Computed values

Ti5Al (Cmmm) | r²SCAN | density: 4.34 g/cm³
hafnium disulfide (HfS2) (Fd-3m) | r²SCAN+D3(BJ) | density: 5.935 g/cm³ | mean distance to the nearest neighbour: 2.542 Å | lattice constant a: 10.28 Å | shortest distance from Hf to another atom: 2.542 Å [measured: HfS2 (P-3m1): density 6.03 g/cm³]
Ga3In2N5 (Imm2) | r²SCAN | density: 6.534 g/cm³ | mean distance to the nearest neighbour: 1.983 Å | lattice constant a: 3.306 Å | lattice constant b: 16.77 Å | lattice constant c: 4.665 Å | mean distance from the N site to its 4 nearest neighbours: 2.037 Å
Mo4Ta3Ti2 (I4/mmm) | r²SCAN | density: 11.48 g/cm³ | energy above competing phases: 72 meV/atom | cohesive energy: 6.26 eV/atom | states at Fermi level: 1.31 per eV per atom
IrLaSi (P4/nmm) | r²SCAN+rVV10 | density: 9.23 g/cm³ | cohesive energy: 6.55 eV/atom | states at Fermi level: 0.151 per eV per atom
barium manganate(V) (Ba3Mn2O8) (R-3m) | r²SCAN+U | density: 5.33 g/cm³ | energy above competing phases: 0 meV/atom [measured: density 5.25 g/cm³]
Au2Bi (Fd-3m) | r²SCAN | density: 15.49 g/cm³ | energy above competing phases: 27 meV/atom | cohesive energy: 3.02 eV/atom | states at Fermi level: 0.21 per eV per atom [measured: density 15.46 g/cm³ (maldonite, synthetic)]
F5GaZn (Immm) | r²SCAN | density: 4.40 g/cm³
CdPd2Ti (P4/mmm) | r²SCAN | density: 9.399 g/cm³ | mean distance to the nearest neighbour: 2.725 Å | lattice constant a: 3.155 Å | lattice constant c: 6.624 Å | mean distance from the Cd site to its 14 nearest neighbours: 3.030 Å
RhSb32Sn16Zn15 (P-4) | HSEsol | density: 5.81 g/cm³ | energy above competing phases: 42 meV/atom
thenardite-type cadmium orthosilicate | r²SCAN | density: 6.009 g/cm³ | mean distance to the nearest neighbour: 1.799 Å | lattice constant a: 6.014 Å | lattice constant b: 9.815 Å | lattice constant c: 11.87 Å | mean distance from the Cd site to its 6 nearest neighbours: 2.341 Å [measured: a = 6.011 Å (single crystal, single-crystal X-ray diffraction, on the paper's own axes)]
GeRhY (Pnma) | r²SCAN | density: 7.83 g/cm³ | energy above competing phases: -31 meV/atom | cohesive energy: 5.53 eV/atom | states at Fermi level: 0.40 per eV per atom
Al3FeSi2 (I4cm) | r²SCAN | density: 3.74 g/cm³ | energy above competing phases: 38 meV/atom | cohesive energy: 4.26 eV/atom | states at Fermi level: 0.19 per eV per atom
Sr4PdTi3O12 (P-1) | r²SCAN | density: 5.51 g/cm³
amorphous Sn63Ga32Zn5 oxide | r²SCAN+rVV10 (remark: a learned potential made the glass) | density: 6.266 g/cm³ | Young's modulus: 133.829 GPa | mean coordination of the cations: 5.491 | mean bond length: 2.022 Å | formation energy: -1.811 eV/atom
a-Zr-Ta-Nb-O (cation ratio Zr:Ta:Nb = 50:28:22) | r²SCAN+rVV10 (remark: a learned potential made the glass) | density: 5.98 g/cm³
ISn5Te4 (I4/m) | r²SCAN+rVV10 | density: 6.24 g/cm³ | energy above competing phases: 104 meV/atom | cohesive energy: 3.08 eV/atom | states at Fermi level: 0.61 per eV per atom
In2GeSe5 (C2221) | r²SCAN+rVV10 | density: 5.11 g/cm³ | energy above competing phases: 20 meV/atom | cohesive energy: 3.37 eV/atom
GePd2SiTa2 (Pmc21) | r²SCAN | density: 12.19 g/cm³ | mean distance to the nearest neighbour: 2.497 Å | lattice constant a: 3.739 Å | lattice constant b: 7.568 Å | lattice constant c: 6.505 Å | mean distance from the Pd site to its 4 nearest neighbours: 2.461 Å
MgCoCm2O6 (P21/c) | r²SCAN+U | density: 9.97 g/cm³ | net moment: 0.00 μB per formula unit | formation energy with spin-orbit coupling: -2.731 eV/atom
CaO12Sr3Ti4 (P4/mmm) | HSE | density: 4.87 g/cm³ | energy above competing phases: 15 meV/atom
Al3Se (R-3m) | r²SCAN+rVV10 | density: 3.49 g/cm³ | energy above competing phases: 345 meV/atom | cohesive energy: 3.55 eV/atom | states at Fermi level: 0.28 per eV per atom
CaP2Sn2 (P63/mmc) | r²SCAN+rVV10 (remark: elastically unstable) | density: 3.93 g/cm³
CuLaS2SeSr (Cmcm) | r²SCAN+rVV10 (remark: elastically unstable) | density: 4.84 g/cm³
AgBi11In20Se48 (P1) | r²SCAN+rVV10 | density: 6.19 g/cm³ | energy above competing phases: 88 meV/atom | cohesive energy: 3.16 eV/atom
a-Si-La-O (cation ratio Si:La = 62:38) | r²SCAN+rVV10 (remark: a learned potential made the glass) | density: 4.139 g/cm³ | Young's modulus: 75.7 GPa | mean coordination of the cations: 5.27 | mean bond length: 2.097 Å | formation energy: -3.31 eV/atom
DyNiPtO4 (Pnma) | r²SCAN+U | density: 10.15 g/cm³ | energy above competing phases: 294 meV/atom
O26SbTa3Zr8 (Pnc2) | r²SCAN | density: 7.32 g/cm³ | energy above competing phases: 1 meV/atom | cohesive energy: 7.19 eV/atom
AuAsSe4 (P-1) | r²SCAN+D3(BJ) | density: 5.577 g/cm³ | mean distance to the nearest neighbour: 2.359 Å | lattice constant a: 6.008 Å | lattice constant b: 7.491 Å | lattice constant c: 8.055 Å | mean distance from As to its 4 nearest neighbours: 2.336 Å
Mg2SSe (R3m) | r²SCAN | density: 2.71 g/cm³ | energy above competing phases: 28 meV/atom | cohesive energy: 3.77 eV/atom
amorphous germanium-selenium-sulfur (6 at.% Ge, 37 at.% Se and 57 at.% S) | r²SCAN+rVV10 (remark: a learned potential made the glass) | density: 2.968 g/cm³ | Young's modulus: 10.045 GPa | mean coordination: 2.120 | mean bond length: 2.204 Å | formation energy: 0.041 eV/atom
BCsNa2O3 (Pmmn) | r²SCAN | density: 2.83 g/cm³ | energy above competing phases: 158 meV/atom | cohesive energy: 4.48 eV/atom